First-principles data

| compound | symmetry | system | experiment | method | remark | theoretical band gap [eV] |
|---|---|---|---|---|---|---|
| NbAl2Ir | P4/mmm | - | - | PBE | - | 0.00 |
| B3 AlP | - | -1% (001) biaxial strain | unstrained AlP (zincblende, F-43m): band gap = 2.45 eV (298 K, indirect) | B3LYP | - | 3.00 |
| Ni3PdIn2 | P-6m2 | - | - | r²SCAN | - | 0.00 |
| zincblende GaAs | - | -4.5% biaxial strain parallel to (001), zero out-of-plane strain | unstrained GaAs (zincblende, F-43m): band gap = 1.42 eV (298 K) | GW (G0W0@PBE) | - | 1.40 |
| Y2SnC | P63/mmc | - | - | r2SCAN+rVV10 | - | 0.00 |
| Dy3Sc2S6 | C2/m | - | - | PBEsol | 4f levels left out | 0.00 |
| Hf2S2SeTe | - | 2D form | - | PW91 | - | 0.00 |
| LiPaN2 | R-3m | - | - | optB86b-vdW | - | 1.75 |
| ZnBe4S5 | P21 | - | - | HSE06 | - | 4.81 |
| ZnTiO3 | R-3 | at the lattice parameters of CdTiO3 | unstrained ZnTiO3 (R-3): band gap = 3.1 eV | PBE0 | - | 5.36 |
| NaCl-type BaSe | - | -2% (001) biaxial strain | unstrained BaSe (Fm-3m): band gap = 3.58 eV | SCAN | - | 2.23 |
| Sc2FeZn | P4/mmm | - | - | r²SCAN | - | 0.00 |
| IrB3S3 | R-3 | - | - | HSE06 | - | 2.65 |
| CsGaH4 | Imm2 | - | - | HSE06 | - | 6.02 |
| rock-salt BaS | Fm-3m | - | band gap = 3.8 eV (rock salt) | PBE | - | 2.23 |
| Li2CN2 | I4/mmm | external pressure of 9 GPa | - | GW (G0W0@PBE) | - | 5.98 |
| B2NP | P3m1 | sheared by +3.6% between the [11-20] and [1-100] axes | - | GFN1-xTB (tight binding) | - | 0.83 |
| YBiO4 | P2/c | - | - | HSE06 | - | 2.20 |
| c-BN | - | uniaxially strained by +1.2% along [110] | unstrained BN (cubic, F-43m): band gap = 6.36 eV (indirect) | HSE03 | - | 5.37 |
| ScInN2 | P-4m2 | - | - | r2SCANh | - | 2.34 |
| Li6Ca2CdO6 | R-3 | - | - | r²SCAN | - | 4.12 |
| antifluorite Rb2Se | - | external pressure of 1 GPa | - | PBE+D3 | - | 1.98 |
| PtSe2 | - | 2D form | - | r²SCAN | - | 1.56 |
| MgBe2N2 | P-3m1 | uniaxially strained by +1% along [0001] | - | GW (G0W0@PBE) | - | 5.54 |
| NdPt2B2C | I4/mmm | - | - | r2SCAN+rVV10 | 4f levels left out | 0.00 |
| Sc2Ti2O7 | C2/m | - | - | HSE06 | - | 5.50 |
| NiHgF3 | Pm-3m | spins ferromagnetic | - | LDA | - | 0.00 |
| CuAuBr4 | P42/m | - | - | HSE06 | - | 1.19 |
| rock-salt NaF | Fm-3m | -2% uniaxial strain along [110] | unstrained NaF (Fm-3m): band gap = 11.5 eV (approximate) | GW (G0W0@PBEsol) | - | 10.66 |
| AgMgF3 | R-3c | - | - | HSE06 | - | 4.28 |
| LaSeS | P21/c | - | - | DD-r2SCANH with spin-orbit coupling | - | 0.43 |
| hexagonal NiSb | - | external pressure of 10 GPa | - | PBEsol | - | 0.00 |